Computed values

Q: What does r²SCAN give for Cu7 Pt5 in C222, orthorhombic?
A: The ⟨V_Bader⟩(Pt) is 16.6 Å³ and the ⟨V_Bader⟩(Cu) is 11.0 Å³.

Q: What does r2SCAN+rVV10 give for Ba4In2Te2Se5 in P4/mbm?
A: The nearest-neighbour bond length d(In–Se) is 2.56 Å, the nearest-neighbour bond length d(In–Te) is 2.82 Å and the nearest-neighbour bond length d(Ba–Se) is 3.18 Å.

Task: estimate the r2SCAN + SOC result for holes in the valence band of Ga1 Ge1 O3 in P-31m, trigonal.
Answer: thermoelectric power at 900 K and a carrier density of 1e+18 cm⁻³ 756 μV K⁻¹, thermoelectric power at 900 K and a carrier density of 1e+19 cm⁻³ 558 μV K⁻¹, thermoelectric power at 900 K and a carrier density of 1e+20 cm⁻³ 362 μV K⁻¹ and thermoelectric power at 900 K and a carrier density of 1e+21 cm⁻³ 177 μV K⁻¹

Q: What does r²SCAN give for Fe1 Sn6 Y2 in Cmmm, orthorhombic (remark: metallic, and in good metals electrons carry most of the heat)?
A: The Pugh's ductility index (B/G) is 1.59, the compressional wave velocity is 4.12 km s⁻¹, the transverse sound velocity is 2.41 km s⁻¹, the mean sound speed is 2.67 km s⁻¹, the θ_Debye is 272 K and the minimal lattice thermal conductivity (k_min) is 0.58 W/m·K.

Q: What does HSE give for the oxygen self-interstitial paired with the oxygen self-interstitial in cubic indium oxide?
A: The Eb (O(i)^{+1} + O(i)^{+1} ⇌ (O(i)–O(i))^{+2}, positive if bound) is -0.06 eV, the Eb (O(i)^{0} + O(i)^{+1} ⇌ (O(i)–O(i))^{+1}, positive if bound) is 0.27 eV, the Eb (O(i)^{0} + O(i)^{0} ⇌ (O(i)–O(i))^{0}, positive if bound) is 0.20 eV and the Eb (O(i)^{-2} + O(i)^{0} ⇌ (O(i)–O(i))^{-2}, positive if bound) is 0.33 eV.

Q: What does r²SCAN give for Al1 La4 O1 Sn1 in Cmcm, orthorhombic?
A: The formation energy per atom is -1.27 eV/atom.

Q: What does r²SCAN give for NbV5Mo4 in P4/mmm?
A: The resistivity–mean free path product along the worst axis is 10.8 ×10⁻¹⁶ Ω m².

Q: What does r2SCAN with HSE06 band edges give for Ga on Si's site in α-Si3N4 in P31c (site 6c at 0.09 0.83 0.29, in the growth that favours it most) (remark: further charges may be stable)?
A: The defect formation energy at mid-gap is 0.45 eV.

Task: estimate the r2SCAN0 result for LiCu3TiS4 in P-43m.
Answer: theoretical bandgap energy 3.48 eV
Experiment gives it a band gap of 2.23 eV (powder, diffuse reflectance).

Task: estimate the r2SCAN+U result for Cu3 Er1 Fe4 O12 in Im-3, cubic.
Answer: mean atomic volume 9.9 Å³/atom
When it is measured, the volume is 9.77 Å³/atom (300 K, diffraction).

Task: estimate the r2SCAN+rVV10 with HSE06 band edges result for a copper vacancy defect in Cd1 Cu2 Ge1 Se3 Te1 in Cm, monoclinic.
Answer: charge-state transition level (0/-1) referenced to the VBM 0.04 eV and charge-state transition level (0/-1) under the CBM 0.76 eV

Task: estimate the r2SCAN+U result for Fe2 O6 Rh1 in P42/mnm, tetragonal.
Answer: bulk modulus B0 202 GPa

Q: What does r²SCAN give for Zn4Se3S in R3m?
A: The mean atomic volume is 21.9 Å³/atom.

Q: What does r2SCAN+rVV10 give for cadmium sulfide in Pmmn, orthorhombic (at 300 K)?
A: The a-axis phonon thermal conductivity κph is 3.3 W/m·K, the lattice thermal conductivity along the b axis is 1.9 W/m·K and the κph ∥ c is 1.4 W/m·K.
Experimentally, CdS (P63mc) has a thermal conductivity of 20 W/(m K) (along c, 300 K). Experimentally, CdS (greenockite, P63mc) has a thermal conductivity of 14 W/(m K) (in the basal plane).

Q: What does r2SCAN+rVV10 give for chromium sulfide chloride in Pmmn, orthorhombic?
A: The E_exf per unit area is 15.9 meV/Å².

Task: estimate the r²SCAN result for BBO in Pbcn, orthorhombic.
Answer: elastic stiffness C11 161 GPa, elastic stiffness C12 60.7 GPa, elastic stiffness C13 49.6 GPa, elastic stiffness C22 221 GPa, elastic stiffness C23 30.8 GPa and elastic stiffness C33 55.0 GPa

Task: estimate the r²SCAN result for Fe4 Ir1 Ni15 in P4/mmm, tetragonal.
Answer: Fe 3d partial density of states at the Fermi level per eV per Fe atom 0.33, Ni 3d partial density of states at the Fermi level per eV per Ni atom 0.74 and Ir 5d partial density of states at the Fermi level per eV per Ir atom 1.19

Q: What does r²SCAN give for C2 Nb2 Ti1 in C2/c, monoclinic?
A: The DOS at the Fermi level is 0.66 per eV per atom.

Q: What does rSCAN give for F in P63/m (at 2 GPa)?
A: The theoretical bandgap energy is 3.88 eV.

Q: What does r²SCAN give for Au4 Ca2 Mg1 Sr1 in R-3m, rhombohedral?
A: The density of states N(E) averaged over approximately EF ± 0.2 eV is 0.559 states/eV per atom.

Task: estimate the HSE result for Fe3 Mn2 O24 P6 Ti1 in P1, triclinic.
Answer: maximum absolute site-projected moment within Mn spheres 4.29 Bohr magnetons, maximum absolute site-projected moment within Fe spheres 4.02 Bohr magnetons and maximum absolute site-projected moment within O spheres 0.10 Bohr magnetons

Q: What does r2SCAN+rVV10 give for fcc copper(100)/tetragonal praseodymium oxyiodide (001) (remark: this method failed a lab check: work of separation)?
A: The W_sep is 0.424 J/m².

Task: estimate the r²SCAN result for CaAuIn6 in P4/mmm.
Answer: formation energy per atom -0.29 eV/atom

Task: estimate the r2SCAN shifted to the HSE06 gap result for Pt2 Sn2 Ti1 Zr1 in Pm, monoclinic.
Answer: long-wavelength refractive index 4.05, electronic part of the relative permittivity (εel) 16.4, index of refraction n for 589 nm light 6.21, Δn(λ → ∞) 0.010, 589 nm birefringence 0.131 and threshold energy for direct absorption of 1 per micrometer 1.78 eV